DFT results

hybrid DFT (HSE06) predicts that In2Ga2GeSiAs4 [Imm2] has a computed band gap Eg of 0.93 eV.

DFT (r2SCAN) gives EuBeH4 [Pnma] an EFG tensor eigenvalue Vzz for Eu of -3.93 ×10²¹ V/m², an asymmetry parameter of the electric field gradient at Eu of 0.60, a Eu quadrupolar coupling constant CQ (absolute value) of 85.8 MHz, a highest nuclear quadrupole resonance frequency of europium of 24.3 MHz, an EFG tensor eigenvalue Vzz for Be of -0.15 ×10²¹ V/m² and an asymmetry parameter of the electric field gradient at Be of 0.27.

r2SCAN+U predicts that TiVO4 [Cm] has an average second-order on-site IFC of Ti atoms of 333 N/m, an average second-order on-site IFC of V atoms of 398 N/m and an average second-order on-site IFC of O atoms of 225 N/m.

DFT (r2SCAN) gives AlBN2 (110) [I-42d] a γ_surf of 2.13 J m-2.

r2SCAN+rVV10 predicts that TlInZrCl6 [P-31c] has an EFG tensor eigenvalue Vzz for Zr of 0.87 ×10²¹ V/m², an asymmetry parameter of the electric field gradient at Zr of 0.00, a Zr quadrupolar coupling constant CQ (absolute value) of 3.69 MHz, a highest nuclear quadrupole resonance frequency of zirconium of 1.11 MHz, an EFG tensor eigenvalue Vzz for Cl of 5.14 ×10²¹ V/m² and an asymmetry parameter of the electric field gradient at Cl of 0.89.

HSE06 with spin–orbit coupling predicts that electrons in zavaritskite (BiOF) [P4/nmm] has a thermopower S with 1e+18 carriers/cm³ at room temperature of -438 uV/K, a thermopower S with 1e+19 carriers/cm³ at room temperature of -244 uV/K, a thermopower S with 1e+20 carriers/cm³ at room temperature of -86 uV/K and a thermopower S with 1e+21 carriers/cm³ at room temperature of -20 uV/K.

r2SCAN+rVV10 gives CdS [P63/mmc] an average volume per atom of 20.1 Å^3/atom. Experiment gives CdS (F-43m) a volume of 24.81 Å³/atom (diffraction).

DFT (r2SCAN) predicts that GdS2 [P21/c] (at 300 K) has a lattice thermal conductivity of 2.8 W/(m·K), an isotopically pure lattice thermal conductivity of 2.9 W/(m·K), a lattice thermal conductivity at a crystallite size of 100 nm of 2.1 W/(m·K), a phonon thermal diffusivity of 1.5 mm²/s, a CV of 1.84 MJ/(m³ K) and a heat-capacity-weighted anharmonic linewidth (% of frequency) of 1.9.

DFT (r2SCAN) gives Hf5NbSi4 [P4/m] a density of states at the Fermi level with spin-orbit coupling of 0.53 per eV per atom and an atomisation energy per atom including spin-orbit effects of 6.36 eV per atom.

hybrid DFT (HSE06) predicts that In2HfI2Cl4 [C2/m] has a computed smallest direct band-gap energy Eg,dir of 3.35 eV, a bandgap calculated with spin–orbit coupling (SOC) of 2.78 eV and a computed min. direct gap (incl. SOC) of 3.22 eV.

DFT (r2SCAN) predicts that RbCrIO6 [C2] has a formation energy from the elements of -1.26 eV per atom.

r2SCAN+rVV10 predicts that C2H6N2O [P212121] has an electron effective mass along a of 0.84 m₀, a me* along c of 1.1 m₀ and a conduction-band effective mass along b of 2.3 m₀.

DFT (PBEsol) predicts that KBe4As3 [P4/mmm] has a computed minimum vertical band gap of 0.816 eV.

DFT (r2SCAN) gives MgAl2Se4 [Ima2] (C2 atomic arrangement) a hole effective mass (harmonic mean over directions) of 0.848 m₀ and an energy per atom referenced to the P-42m atomic arrangement of 31.04 meV atom⁻¹.

r2SCAN+rVV10 gives TiGeTe4 [Cmc21] an E_hull of 8 meV atom⁻¹, a cohesive energy per atom of 3.60 eV per atom, a crystallographic density Dx of 6.17 g/cm³ and a SOC-corrected formation energy of -0.430 eV per atom.

r2SCAN+U gives AgCu3F7 [C2/m] a formation energy from the elements of -1.68 eV per atom.

r2SCAN+rVV10 with independent particles and HSE06's gap gives BaZnPF [P4/nmm] a difference in optical absorption threshold between polarizations of 0.68 eV, an IPA optical dielectric constant of 6.60 and an absorption coefficient at 589 nm of 0.15 per μm.

ωB97X predicts that HfOTe [P4/nmm] has a computed band gap Eg of 6.16 eV.

r2SCAN+rVV10 gives rubidium tetrathiophosphate (Rb3PS4) [Pnma] a maximum phonon wavenumber of 571 cm-1, a highest LO phonon frequency at Γ of 571 cm-1, a mean phonon frequency of 189 cm-1, a Debye temperature from the mean phonon frequency of 362 K, a largest phonon band gap of 145 cm-1 and a ZPE of 35.1 meV atom⁻¹.

r2SCAN+U shifted to the HSE06 gap gives La2MgCrO6 [C2/m] a refractive index in the long-wavelength limit of 2.17, an ε∞ of 4.69, a 589 nm refractive index of 2.24, an optical birefringence (λ → ∞) of 0.171, a birefringence at 589 nm of 0.221 and a photon energy at which the direct absorption coefficient reaches 1 μm⁻¹ of 2.62 eV.

r2SCAN with spin–orbit coupling gives Sm4O4Se3 [Amm2] a ratio of a-axis electrical conductivity to relaxation time at 900 K without doping of 0.0018 ×10¹⁸ per Ω m s, an intrinsic electrical conductivity in the b direction divided by the relaxation time at 900 K of 0.00021 ×10¹⁸ per Ω m s and a c-axis electrical conductivity per relaxation time σ/τ of the undoped material at 900 K of 2.8e-05 ×10¹⁸ per Ω m s.

r2SCAN+rVV10 gives Zr2TeSe2 [Immm] a bulk resistivity times mean free path along the axis where the product is largest of 48.8 ×10⁻¹⁶ Ω m².

r2SCAN+U predicts that sodium titanium pyrophosphate (NaTiP2O7) [P21/c] has a bulk modulus of 67 GPa.

r2SCAN with spin–orbit coupling predicts that Bi3SbSe6 [P21/m] (remark: The undoped crystal's own electrons and holes change the coefficient by 10 μV/K or more up to 10¹⁸ per cm³ at 600 K and up to 10¹⁹ at 900 K, and the second set's often at heavier doping and lower temperature too. Those values, of which some even have their sign reversed, hang on the gap, and on giving electrons and holes the same relaxation time. r2SCAN usually makes a gap too narrow. HSE06 gives these bands a gap of 0.86 eV) has a σ/τ in the direction of maximum conductivity at zero doping and T = 600 K of 0.028 ×10¹⁸ per Ω m s, a σ/τ in the direction of maximum conductivity at zero doping and T = 900 K of 0.38 ×10¹⁸ per Ω m s, an undoped σ/τ along the second-best conducting axis at 600 K of 0.012 ×10¹⁸ per Ω m s, an undoped σ/τ along the second-best conducting axis at 900 K of 0.14 ×10¹⁸ per Ω m s, a lowest principal conductivity over scattering time at 600 K without doping of 0.0043 ×10¹⁸ per Ω m s and a lowest principal conductivity over scattering time at 900 K without doping of 0.053 ×10¹⁸ per Ω m s.

r2SCAN+U predicts that LiPuO2(PO4) [P-1] has an EFG tensor eigenvalue Vzz for Li of 0.15 ×10²¹ V/m², an asymmetry parameter of the electric field gradient at Li of 0.52, a Li quadrupolar coupling constant CQ (absolute value) of 0.146 MHz, a highest nuclear quadrupole resonance frequency of lithium of 0.076 MHz, an EFG tensor eigenvalue Vzz for P of 0.43 ×10²¹ V/m² and an asymmetry parameter of the electric field gradient at P of 0.89.

r2SCAN+U predicts that Li5Fe3Sn2O10 [P-1] has an EFG tensor eigenvalue Vzz for Sn of 4.74 ×10²¹ V/m² and an asymmetry parameter of the electric field gradient at Sn of 0.33.

DFT (r2SCAN) gives the dilute limit of Si doping in cubic perovskite SrNbO3 [Pm-3m] (remark: it replaces Nb; with a chemical potential of -0.12 eV for the replaced atom) a ΔH_sol (elemental solute reference) of 0.89 eV.

DFT (r2SCAN) predicts that RbNa3Li12Si4O16 [I4/m] has a single-crystal elastic constant C11 of 117 GPa, a single-crystal elastic constant C12 of 57.3 GPa, a single-crystal elastic constant C13 of 51.9 GPa, a single-crystal elastic constant C33 of 142 GPa, a single-crystal elastic constant C44 of 44.7 GPa and a single-crystal elastic constant C66 of 54.6 GPa.

r2SCAN+rVV10 predicts that Tl2ScGaI6 [R3] has an E_hull of 72 meV atom⁻¹, a cohesive energy per atom of 2.95 eV per atom, a crystallographic density Dx of 5.34 g/cm³ and a SOC-corrected formation energy of -0.837 eV per atom.

r2SCAN with spin–orbit coupling gives CsTl2Mn3Cl9 [R-3m] a magnetocrystalline anisotropy energy per unit volume of -0.12 MJ/m³ and a MCA energy of -0.096 meV per magnetic atom.

DFT (r2SCAN) predicts that Zr6Pb2O [P4/mnc] has a L* value of 75, a CIELAB red-green coordinate a* of 2, a b* (CIELAB color) of 1 and a chroma C* of 2.

hybrid DFT (HSE06) gives a Cl-for-S substitution (ClS) in TlSbP2S6 [P21] (on the 2a site, fractional coordinates 0.33, 0.42, 0.0) a (1−/1+) transition level above the valence band of 1.58 eV and a (1−/1+) transition level below the conduction band of 1.06 eV.